First-principles data

[PBEsol+DMFT] NbBrCl [P3m1]: largest long-lived d-shell local moment in the paramagnetic state = 0.216 μ_B, largest instantaneous d-electron local moment = 1.661 μ_B, quasiparticle mass enhancement 1/Z = 1.226
[r²SCAN+rVV10] wurtzite LaN: average volume per atom = 21.6 Å³ per atom [measured: LaN (Fm-3m): volume = 18.50 Å³/atom (diffraction)]
[DFT-r2SCAN] AlB6Sb7 [R3]: calculated electronic band gap = 0.86 eV
[DFT-r2SCAN] RhZn2 [Cmcm]: CIELAB lightness = 79, a* value = 2, yellowness (b*) = 3, chroma in the CIE L*a*b* colour space = 4
[r²SCAN with HSE06 band edges] zircon-type ScVO4 [I41/amd], O vacancy (remark: further charges may be stable): number of unpaired electrons (q = +2) = 0.00, number of unpaired electrons (q = +1) = 1, number of unpaired electrons (q = 0) = 0.00
[r²SCAN+rVV10] C3H10Cl2N2Pt [Pbcm]: convex hull distance ΔE_hull = 139 meV per atom, cohesive energy = 3.97 eV per atom, ρ_calc = 3.11 g cm⁻³, energy of formation including the spin-orbit interaction = -0.364 eV per atom
[MACE-MPA-0 (machine-learned potential)] YCo2Ga2 [I4/mmm], (100) surface, 4.0 Å film: surface formation energy = 1.32 J/m²
[DFT-HSE06] GaZnCuF6 [P-31c]: calculated electronic band gap = 2.02 eV
[r²SCAN+D3(BJ)-ATM] GaY3S6 [Cmc21], Zn-on-Ga substitution (ZnGa), sublattice concentration 1/4: ΔE_sub = 1.45 eV
[r²SCAN+rVV10 with HSE06 band edges] stibioclaudetite (SbAsO3), vanadium-on-As substitution, at the defect's most favorable μ limit: E_form at the VBM (q = -4) = 16.86 eV
[DFT-r2SCAN] Zn3CdS4 [P-4m2] (remark: without LO-TO splitting): highest Γ-point phonon frequency = 328 cm^-1
[DFT-r2SCAN] PuCoC2 [Amm2]: total magnetic moment per atom = 0.00 μB per atom
[DFT-r2SCAN] LaMgTiN3 [I4mm]: heat of formation = -1.43 eV per atom
[r²SCAN+U] Rb4CaNp3O12 [Im-3m]: EFG tensor eigenvalue Vzz for Rb = 2.40 ×10²¹ V/m², Rb-site field-gradient asymmetry parameter = 0.00, absolute value of eQV_zz/h at the rubidium nucleus = 7.73 MHz, highest Rb NQR frequency = 3.87 MHz, EFG tensor eigenvalue Vzz for Ca = 0.00 ×10²¹ V/m²
[r²SCAN+rVV10 with HSE06 band edges] PdGeSeS2 [C2/m], Ni on Pd's site, in the growth that favours it most: defect formation energy with EF halfway between the VBM and CBM = 0.34 eV
[r²SCAN+rVV10] monolayer MoSSe (S side down) on Pd(110): rigid work of separation = 1.68 J/m², height of the monolayer above the substrate surface = 2.13 Å, WF of the contact = 4.81 eV
[HSEsol+SOC] Hf2ZrS3Se3 [P31m], sheet, 3 layers: calculated electronic band gap = 1.16 eV
[SCAN+rVV10] InGa3Te3S [P3m1]: mh* (harmonic average over directions) = 0.239 m0
[DFT-r2SCAN] CsScS2O8 [P-3m1]: ΔE(VB1–VB2) = 0.00 eV
[DFT-r2SCAN] CrAu2FeS4 [P-3m1]: convex hull distance ΔE_hull = 35 meV per atom, cohesive energy = 3.89 eV per atom, ρ_calc = 7.25 g cm⁻³, energy of formation including the spin-orbit interaction = -0.530 eV per atom
[DFT-HSE06] SrS3 [P-421m], O on S's site, site 4e at 0.18 0.68 0.47: (+/0) defect level above the top of the valence band = 0.46 eV, (+/0) defect level below the bottom of the conduction band = 2.13 eV
[HSE06 + SOC] Ta2SrN4 [Cmcm], p-type conduction: thermopower at 600 K for a doping level of 1e+18 cm⁻³ = 720 uV/K, thermopower at 600 K for a doping level of 1e+19 cm⁻³ = 522 uV/K, thermopower at 600 K for a doping level of 1e+20 cm⁻³ = 327 uV/K, thermopower at 600 K for a doping level of 1e+21 cm⁻³ = 149 uV/K
[DFT-r2SCAN] L12 In3Y: absorption cross section per unit volume of a small sphere in water from 400 to 700 nm = 13 μm²/μm³, absorption cross section per unit volume of a small sphere in water from 700 to 1350 nm = 3.5 μm²/μm³
[r²SCAN+rVV10] non-crystalline (Bi2O3)0.073(Al2O3)0.045(TeO2)0.883 (remark: a learned potential made the glass): volumetric mass density = 5.819 g cm⁻³, Young's modulus = 44.662 GPa, mean cation coordination number = 4.274, average bond length = 2.014 Å, formation energy per atom = -1.277 eV per atom